Simulation summary

| Formula | Space group | System | Method | Remark | Result | experiment |
|---|---|---|---|---|---|---|
| BaMgIn$_{3}$ | I4mm, no. 107 | - | r2SCAN | - | Drude plasma frequency 4.11 eV; rms Fermi velocity ⟨v_F²⟩^(1/2) 7.05 ×10⁵ m/s; ρλ 22.7 ×10⁻¹⁶ Ω m²; min. plasma freq. 2.68 eV; ħω_p (max) 4.66 eV; product of bulk resistivity and mean free path (ρ$_{0λ}$) along the optimal axis 18.6 ×10⁻¹⁶ Ω m² | - |
| ScInS3 | Cmc21 | start: r²SCAN, carriers: holes | G₀W₀@r²SCAN, with spin-orbit coupling where it matters, averaged at 300 K, over all directions | - | ⟨m$_{h}$*⟩ (G₀W₀) 0.78 mₑ | - |
| Si5C | P3m1 | - | HSE06 | - | lowest Γ-point phonon frequency excluding acoustic modes (imaginary reported as negative) 108.2 1/cm | - |
| Ni4Au2Sn7 | C2/m | - | r2SCAN | - | σ$_{abs}$/V for a small spherical nanoparticle in water at λ = 400–700 nm 13 μm²/μm³; σ$_{abs}$/V for a small spherical nanoparticle in water at λ = 700–1350 nm 4.5 μm²/μm³ | - |
| CuCoGaF$_{6}$ | P$\bar{3}$1c, no. 163 | - | r²SCAN+U | elastically unstable | second-order elastic constant C$_{11}$ 119 GPa; second-order elastic constant C$_{12}$ 78.5 GPa; second-order elastic constant C$_{13}$ 49.5 GPa; second-order elastic constant C$_{33}$ 68.9 GPa; second-order elastic constant C$_{44}$ -1.7 GPa; second-order elastic constant C$_{15}$ 0.0 GPa | - |
| post-perovskite MgGeO3 | Cmcm | P substituting for O (4-fold site), 1 in 18 | PBEsol | doubtful | computed widest band gap in the vicinity of the Fermi level 0.513 eV; computed HOMO-LUMO energy gap ΔE$_{HL}$ 0.387 eV | undoped MgGeO3 (Pbca): optical gap = 5.68 eV (polycrystal, 295 K, diffuse reflectance) |
| ScIrIn$_{5}$ | P4/mmm, no. 123 | - | r2SCAN | metallic, and in good metals electrons carry most of the heat | B/G 2.59; compressional wave velocity 3.87 km s⁻¹; transverse elastic wave velocity v$_{t}$ 1.96 km s⁻¹; mean sound velocity v$_{m}$ 2.19 km s⁻¹; Debye temp. 233 K; minimum phonon thermal conductivity 0.55 W m⁻¹ K⁻¹ | - |
| RbCaTaS4 | P21/m | - | r²SCAN+rVV10 | - | zz component of the Rb electric-field-gradient tensor in its principal axis system -2.25 ×10²¹ V/m²; η$_{Q}$(Rb) 0.50; unsigned quadrupole coupling constant (QCC) of Rb 7.26 MHz; highest pure quadrupole resonance frequency of rubidium 3.78 MHz; zz component of the Ca electric-field-gradient tensor in its principal axis system 1.97 ×10²¹ V/m²; η$_{Q}$(Ca) 0.44 | - |
| Ta$_{3}$O$_{8}$ | Pmma, no. 51 | - | r2SCAN | has imaginary modes | softest phonon mode frequency (negative if unstable) -18 1/cm | - |
| NaTlWF6 | P-31c | - | r²SCAN+U | - | average partial charge on sodium by Bader partitioning 0.91 e; average partial charge on thallium by Bader partitioning 0.93 e; average partial charge on tungsten by Bader partitioning 2.73 e; average partial charge on fluorine by Bader partitioning -0.76 e | - |
| ordered Na$_{1.5}$Li$_{1.5}$AlF$_{6}$ | Ia$\bar{3}$d, no. 230 | - | r2SCAN | - | energy spacing of the two uppermost valence bands 0.00 eV | - |
| ScZrNi$_{2}$ | Fm$\bar{3}$m, no. 225 | - | PBEsol+DMFT | - | maximum long-time d-shell magnetic moment in the paramagnetic phase 0.069 μ_B; largest instantaneous d-shell magnetic moment 1.034 μ_B; QP mass enhancement 1.157 | - |
| La$_{2}$GaN$_{3}$ | C2/c, no. 15 | - | GW (G₀W₀@r²SCAN) | - | computed direct gap E$_{g}$^dir 2.81 eV; quasiparticle residue at the top of the valence band 0.76; QP renormalization factor Z$_{CBM}$ 0.80; bandgap calculated with spin–orbit coupling (SOC) 2.61 eV; computed lowest direct bandgap including spin-orbit interaction 2.80 eV | - |
| In3AlAs4 | Pm | - | r2SCAN | - | lowest Γ-point phonon frequency excluding acoustic modes (imaginary reported as negative) 43.97 1/cm | - |
| CaMgPtSn | Amm2 | - | r2SCAN | - | σ$_{abs}$/V for a small spherical nanoparticle in water at λ = 400–700 nm 17 μm²/μm³; σ$_{abs}$/V for a small spherical nanoparticle in water at λ = 700–1350 nm 7.2 μm²/μm³ | - |
| Mg$_{2}$ScCu | I4/mmm, no. 139 | - | r²SCAN+SOC | - | electronic density of states near the Fermi level (within about 0.2 eV) 0.668 states/eV per atom | - |
| CoTi(SO$_{4}$)$_{3}$ | Cc, no. 9 | - | r²SCAN+U | - | magnetization M 0.00 Bohr magnetons per atom | - |
| ScZr$_{3}$ | P6$_{3}$/mmc, no. 194 | - | r2SCAN | - | incompressibility 85 GPa | - |
| C$_{4}$H$_{4}$IN$_{3}$ | Cmce, no. 64 | - | r²SCAN+rVV10 | - | formation energy from the elements 0.00 eV atom⁻¹ | - |
| ordered CdBeS$_{0.5}$Se$_{1.5}$ | P3m1, no. 156 | - | r2SCAN | - | formation energy from the elements -0.78 eV atom⁻¹ | - |
| half-Heusler TiRhSb | F$\bar{4}$3m, no. 216 | holes | r²SCAN + SOC | The undoped crystal's own electrons and holes change the coefficient by 10 μV/K or more up to 10¹⁹ per cm³ at 900 K, and the second set's often at heavier doping and lower temperature too. Those values hang on the gap, and on giving electrons and holes the same relaxation time | Seebeck coefficient S at room temperature and doping concentration 1e+18 cm⁻³ 590 μV K⁻¹; Seebeck coefficient S at room temperature and doping concentration 1e+19 cm⁻³ 394 μV K⁻¹; Seebeck coefficient S at room temperature and doping concentration 1e+20 cm⁻³ 209 μV K⁻¹; Seebeck coefficient S at room temperature and doping concentration 1e+21 cm⁻³ 79 μV K⁻¹ | - |
| ZrTi$_{2}$Sn$_{2}$S$_{10}$ | C2/m, no. 12 | two-dimensional (2D) nanosheet, 1-layer slab | r²SCAN+D3(BJ) | - | cleaving energy 0.33 J m⁻² | - |
| Ca$_{3}$ZnIn$_{2}$ | Cmmm, no. 65 | - | r2SCAN | - | average partial charge on calcium by Bader partitioning 1.30 e; average partial charge on zinc by Bader partitioning -1.26 e; average partial charge on indium by Bader partitioning -1.33 e | - |
| amorphous ZnInSiO$_{x}$ (Zn:In:Si = 52:33:15) | - | - | r²SCAN+rVV10 | a learned potential made the glass; this method failed its lab check; its conductivities tend to be low | Allen-Feldman thermal conductivity at 600 K 0.788 W m⁻¹ K⁻¹ | - |